Calculated properties

| Formula | Symmetry | Theory | Calculated E_gap [eV] | experiment |
|---|---|---|---|---|
| SnSeS | Pmn21 | DFT-HSE06 | 1.3 | SnSeS (alloy, P-3m1): band gap = 1.59 eV (nanostructure, diffuse reflectance) |
| Sr2LaInTe4 | P2/m, No. 10 | DFT-HSE06 | 0.4 | - |